Computed values

## Co$_{4}$Cu$_{5}$ [I4/mmm]
SevenNet-0 (machine-learned potential) results
remark: without LO-TO splitting
maximum zone-center phonon frequency (no LO-TO splitting): 265 cm⁻¹

## CaV2O6 [C2/m], +1% uniaxial strain along [001]
DFT-r2SCAN results
remark: without LO-TO splitting
maximum zone-center phonon frequency (no LO-TO splitting): 1001 cm⁻¹
measured: unstrained CaV2O6 (C2/m): highest zone-centre phonon = 958 cm⁻¹ (powder, Raman spectroscopy)

## IrCuS$_{4}$ [Cmmm]
DFT-PBEsol results
remark: without LO-TO splitting
maximum zone-center phonon frequency (no LO-TO splitting): 421 cm⁻¹

## LiMg$_{4}$Os$_{2}$H$_{13}$ [P6$_{3}$/mmc]
DFT-r2SCAN results
remark: without LO-TO splitting
maximum zone-center phonon frequency (no LO-TO splitting): 2121 cm⁻¹